DFT results

Task: estimate the r2SCAN result for Mg7PdPb4 (space group P-43m).
Answer: magnetic moment per atom 0.0 μ_B/atom

Task: estimate the HSE06 result for rubidium dititanate (Rb2Ti2O5) (space group C2/m).
Answer: theoretical direct gap Eg^dir 5.16 eV

Q: What does r2SCAN give for U2CN2 (space group P-3m1)?
A: The maximum on-site magnetic moment is 0.89 μB, the magnetic polarization J is 0.34 T, the absolute spin polarisation at the Fermi level is 100 % and the energy change from FM to the most stable non-FM ordering is 46 meV per magnetic atom.

Task: estimate the PET-MAD-S 1.6 (machine-learned potential) result for hexagonal close-packed lutecium.
Answer: volume per atom 28 A^3/atom
Measurements on Lu (P63/mmc) find a volume of 29.69 Å³/atom (diffraction).

Task: estimate the LDA result for hcp metallic silver (at 4.5 GPa).
Answer: volume per atom 16 A^3/atom
Experiment gives Ag (P63/mmc) at ambient pressure a volume of 17.81 Å³/atom (diffraction).

Task: estimate the r2SCAN+rVV10 result for AuBSe2 (space group Ibam).
Answer: magnetic moment per atom 0.0 μ_B/atom

Task: estimate the LDA result for CsKAu (space group Pnma).
Answer: volume per atom 37 A^3/atom

Task: estimate the EAM (force field) result for bcc molybdenum.
Answer: volume per atom 16 A^3/atom
In the lab, it shows a volume of 15.59 Å³/atom (diffraction).

Task: estimate the PBE result for ScCuAl (space group Cmcm).
Answer: crystallographic density Dx 4.55 g/cm³, energy relative to the most stable decomposition products 32 meV/atom, cohesive energy 4.13 eV per atom and Fermi-level density of states 0.84 per eV per atom

Q: What does r2SCAN+U give for LiCoP3O9 (space group P2_12_12_1)?
A: The volume per atom is 11 A^3/atom.

Task: estimate the r2SCAN result for cubic sodium tetraselenoantimonate.
Answer: magnetic moment per atom 0.0 μ_B/atom

Task: estimate the PBEsol result for α-Ti (space group P63/mmc) (-3.6% biaxial strain in the (0001) plane, other dimensions held).
Answer: lowest ω_opt(Γ) (< 0 if imaginary) 115.3 1/cm, phonon-induced electrical resistivity parallel to the basal plane at 300 K 45.42 micro-ohm cm, ρph(300 K) along c 37.59 micro-ohm cm and electronic mean free path at T = 300 K 2.979 nm
Experiment gives unstrained Ti (P63/mmc) a resistivity of 45.35 μΩ cm (single crystal, in the basal plane, 273 K) and a resistivity of 48 μΩ cm (single crystal, along c, 273 K).

Task: estimate the r2SCAN+rVV10 result for W2CrNiB3 (space group Cmcm).
Answer: heat of formation -0.4 eV per atom

Task: estimate the r2SCAN result for Rb2BeSiO4 (space group F-43m).
Answer: heat of formation -2.6 eV per atom

Task: estimate the r2SCAN result for Nb2C (space group P-3m1).
Answer: phonon-induced electrical resistivity parallel to the basal plane at 300 K 24.39 micro-ohm cm, ρph(300 K) along c 20.33 micro-ohm cm, electron-phonon coupling constant λ 0.206 and electronic mean free path at T = 300 K 13.03 nm
In experiments on Nb2C (hcp, P63/mmc), the resistivity is 65 μΩ cm (298 K).

Task: estimate the r2SCAN result for Rb2LaSbS4 (space group Cm).
Answer: theoretical band gap 0.9 eV

Q: What does r2SCAN+rVV10 give for LaTeF (space group P6_3/mmc)?
A: The crystallographic density Dx is 6.59 g/cm³ and the cohesive energy is 5.63 eV per atom.

Q: What does r2SCAN give for GdZnSi (space group P63/mmc)?
A: The heat of formation is -0.7 eV per atom.

Task: estimate the r2SCAN, of the electrons alone, at long wavelengths result for tungsten(V) oxytrichloride (WOCl3) (space group Immm).
Answer: refractive index 2.188 and refractive index anisotropy (Δn) 0.620

Task: estimate the r2SCAN+U result for rhombohedral BiFeO3 (space group R3c).
Answer: crystallographic density Dx 8.29 g/cm³ and energy relative to the most stable decomposition products 4 meV/atom
As measured, it has a density of 8.331 g/cm³ (perovskite, from unit-cell volume).

Task: estimate the r2SCAN+rVV10 result for Lu2TaC2 (space group P-3m1).
Answer: crystallographic density Dx 11.84 g/cm³, cohesive energy 7.27 eV per atom and Fermi-level density of states 0.299 per eV per atom

Task: estimate the r2SCAN+rVV10 result for CaIr2P2 (space group P3_221).
Answer: crystallographic density Dx 9.14 g/cm³, energy relative to the most stable decomposition products -18 meV/atom and cohesive energy 5.90 eV per atom

Task: estimate the r2SCAN result for KReO4(CO2) (space group C2).
Answer: heat of formation -1.8 eV per atom

Q: What does r2SCAN give for Ag2HgS2 (space group P2_1/c)?
A: The heat of formation is -0.1 eV per atom.

Task: estimate the r2SCAN result for SiB2P2 (space group I-4).
Answer: bulk modulus B 149 GPa

Task: estimate the r2SCAN result for AgSn (space group P-3m1) (on the lattice of AgAl).
Answer: lowest ω_opt(Γ) (< 0 if imaginary) 49.14 1/cm

Q: What does r2SCAN give for ThOBr2 (space group P6_3/mmc)?
A: The heat of formation is -2.9 eV per atom.
Measurements on ThOBr2 (phase not stated) find a formation enthalpy of -283 kcal/mol (single crystal, 298 K).

Q: What does PBE0@PBE give for cubic potassium metatantalate (-1.6% biaxial strain in the (001) plane)?
A: The theoretical minimum direct band gap is 5.222 eV.
Experiment gives unstrained KTaO3 (Pm-3m) a smallest direct gap of 4.35 eV (single crystal, spectroscopic ellipsometry).

Task: estimate the r2SCAN+rVV10 result for NpSe3 (space group Pm-3n) (remark: the magnetic order is undecided).
Answer: maximum on-site magnetic moment 3.11 μB, magnetic polarization J 0.42 T, absolute spin polarisation at the Fermi level 38 % and energy change from FM to the most stable non-FM ordering 2.1 meV per magnetic atom

Q: What does HSE06 give for CaAs2O6 (space group P-31m)?
A: The theoretical direct gap Eg^dir is 6.09 eV.

Q: What does r2SCAN+U give for cobalt(II) metavanadate (CoV2O6) (space group I4/mmm)?
A: The crystallographic density Dx is 1.75 g/cm³ and the energy relative to the most stable decomposition products is 39 meV/atom.

Q: What does the RPA on formation and cohesion (on PBEsol's orbitals) give for Ti4TcB2As (space group I4/mcm) (remark: from hcp Ti and grey As)?
A: The formation energy E_f at the RPA level is -0.88 eV per atom.